| Formula | Space group | System | experiment | Functional | Remark | Calculated band gap [eV] |
|---|---|---|---|---|---|---|
| BaMgS2O8 | R-3 | - | - | r2SCAN+D4 | - | 7.10 |
| Tl4PbTe3 | I4/mcm | on the r2SCAN+rVV10 structure | band gap = 0.19 eV (tetragonal, single crystal, ellipsometry / UV-vis diffuse reflectance) | evGW0 | - | 0.59 |
| Ba3In4Ge2 | C2/m | (010) surface, 9.5 Å film | - | HSE06 | - | 0.00 |
| ScSbCr2O6 | R3 | - | - | LDA | not the ground state | 0.70 |
| Mg3ZnO4 | P-6m2 | +0.75% biaxial strain parallel to (0001) | - | PBEsol+D3(BJ) | - | 2.31 |
| ferroelectric LiNbO3 | - | +1% biaxial strain parallel to (11-20) | unstrained LiNbO3 (R3c): band gap = 4.0 eV (approximate) | evGW@r2SCAN | - | 5.95 |
| Ba3Ni7B2 | R-3m | - | - | r²SCAN | - | 0.00 |
| SrTiH4 | R-3m | under 4 GPa | - | r²SCAN | - | 0.00 |
| La3MnGaSe7 | P63 | - | - | HSE06 | - | 2.63 |
| MgCuSi2P4 | I-4 | - | - | HSE06 | - | 0.00 |
| Ba(ClO4)2 | Fddd | - | - | HSE06 | - | 8.01 |
| Rb2CaPaTe4 | P2/m | - | - | HSE06 | - | 2.07 |
| Bi2ScInO | P4/mmm | - | - | r²SCAN | - | 0.00 |
| Ca8Mn8AlSi7O32 | P1 | - | - | HSE06 | - | 2.55 |
| NaCl-type InTe | - | [001], [110] shear strain component = +4.5% | unstrained InTe (tetragonal TlSe-type, I4/mcm): band gap = 0.4 eV (77 K, scanning tunnelling spectroscopy) | HSE06 | - | 0.00 |
| Na2Be2PAs | P-6m2 | - | - | HSE06 | - | 1.92 |
| Pb3SeSI2 | Cm | - | - | HSE06 | - | 1.97 |
| Co7Ni2 | P-31m | - | - | r²SCAN | - | 0.00 |
| BeGeSi29N40 | Pm | - | - | HSE06 | - | 4.40 |
| C12H12N10NiO4S2 | P-1 | - | - | HSE06 | - | 3.56 |
| LiCrTe2 | Fd-3m | - | - | HSE06 | without spin-orbit coupling | 0.23 |
| CaCu2S2 | Pnma | - | - | HSE06 | - | 1.96 |
| Ag8Ta3Nb4SbO24 | I4/mmm | - | - | HSE06 | - | 2.83 |
| MnZnS2 | P3m1 | collinear AFM, moments changing sign from one (0001) plane to the next | - | HSE06 | - | 2.50 |